DFT results

At the DFT (r2SCAN) level, tetragonal Au5MnMg4 in P4/mmm shows a largest spin magnetic moment in an atom-centered sphere of 4.23 μB.
At the r2SCAN+U level, monoclinic MgNiTe2O6 in C2/c shows a largest spin magnetic moment in an atom-centered sphere of 1.70 μB.
At the DFT (r2SCAN) level, tetragonal PdCoBa2N in P4/mmm shows a largest spin magnetic moment in an atom-centered sphere of 1.40 μB.
According to r2SCAN+U, MnO2 in Pbcn has a largest spin magnetic moment in an atom-centered sphere of 2.51 μB, a splitting between spin-up and spin-down bands averaged over the top 1 eV of filled states of 0.056 eV and an average spin splitting within 1 eV above the conduction band minimum of 0.087 eV. Experimentally, MnO2 (P42/mnm) has an ordered moment of 2.34 μB (for Mn).